According to r2SCAN+rVV10 with HSE06 band edges, the point defect Cd_Te in trigonal MgCdTe2 (P3m1) (1a site, fractional coordinates 0, 0, 0.63, growth limit where the defect forms most readily) has a formation energy at the VBM for charge state +2 of 0.01 eV, a formation energy at the VBM for charge state +1 of 1.15 eV, a formation energy at the VBM for charge state 0 of 2.35 eV, a formation energy at the VBM for charge state -1 of 4.48 eV, a formation energy at the VBM for charge state -2 of 6.81 eV and a formation energy at the VBM for charge state -3 of 9.59 eV.
According to DFT-r2SCAN, tetragonal Sr4AsBiO (I4mm) has a minimum optical phonon frequency ω_min at the Γ point (imaginary modes negative) of 62.10 cm^-1.
According to DFT-r2SCAN, TiCu2Al/GaN(0001) has an interface energy E_int of 1.48 J m⁻².
According to r2SCAN+rVV10, orthorhombic CsYZnSe3 (Cmcm) has a convex hull distance ΔE_hull of 0.0 meV atom⁻¹, an E_coh of 4.15 eV per atom and a density of 4.90 g/cm3. In the lab, it shows a density of 4.864 g/cm³ (orthorhombic, single crystal, 153 K, X-ray density).
At the DFT (LDA) level, tetragonal LiAgCrO4 (I-4) (+3.6% uniaxial strain parallel to [001]) shows a strain-induced change in total energy of 1.134 meV atom⁻¹ and a σ (uniaxial, tension positive) of 0.806 GPa.
According to DFT-r2SCAN, rhombohedral Ca2Pt3O8 (R-3m) (evaluated at temperature T = 600 K) has a phonon thermal conductivity (κph) of 12 W/m·K, a lattice thermal conductivity κ_pure of isotopically pure material of 12 W/m·K, a lattice thermal conductivity of a polycrystal with 100 nm grains of 7.3 W/m·K, a lattice heat diffusivity of 4.1 mm²/s, an isochoric volumetric heat capacity of 2.89 MJ/(m³ K) and an anharmonic phonon linewidth as a percentage of phonon frequency (weighted by heat capacity) of 1.5.
At the DFT-r2SCAN level, Y2PdSn3 (Cm) shows a minimum Pd–Sn interatomic distance of 2.63 Å and a minimum Y–Sn interatomic distance of 3.11 Å.
According to HSEsol, ferroelectric perovskite CdTiO3 (Pna2_1) has a formation energy per atom of -2.44 eV per atom. Measurements on CdTiO3 (R-3) find a formation enthalpy of -1231 kJ/mol (298 K, Barin's thermochemical tables).
At the DFT-HSE06 level, the (010) face of orthorhombic BaZnF4 (Cmc2_1) (F-terminated, with F and Ba beneath, from the bulk band edges) shows a surface ionisation energy of 8.98 eV.
According to DFT-r2SCAN, Zn on Ga's site in amorphous InGaZnO4 (mean over sites) (remark: the same calculation in HSE06 failed its lab check; a learned potential made the glass) has a (-/0) acceptor level above the valence band of 0.26 eV.
According to r2SCAN with spin–orbit coupling, electrons in Pt2Si (P-62m) (remark: The undoped crystal's own electrons and holes change the coefficient by 10 μV/K or more up to 10²¹ per cm³ at 300 K, up to 10²¹ at 600 K and up to 10²¹ at 900 K, and the second set's often at heavier doping and lower temperature too. Those values, of which some even have their sign reversed, hang on the overlap, and on giving electrons and holes the same relaxation time. HSE06 gives these bands no gap) has a Seebeck coefficient (1e+18 cm⁻³ doping, 600 K) of 14 μV/K, a Seebeck coefficient (1e+19 cm⁻³ doping, 600 K) of 14 μV/K, a Seebeck coefficient (1e+20 cm⁻³ doping, 600 K) of 14 μV/K and a Seebeck coefficient (1e+21 cm⁻³ doping, 600 K) of 15 μV/K.
According to DFT-r2SCAN, trigonal Li3LaSb2 (P-3m1) has a maximum directional lattice thermal conductivity at 300 K from the Boltzmann transport equation with r2SCAN of 3.96 W/m·K.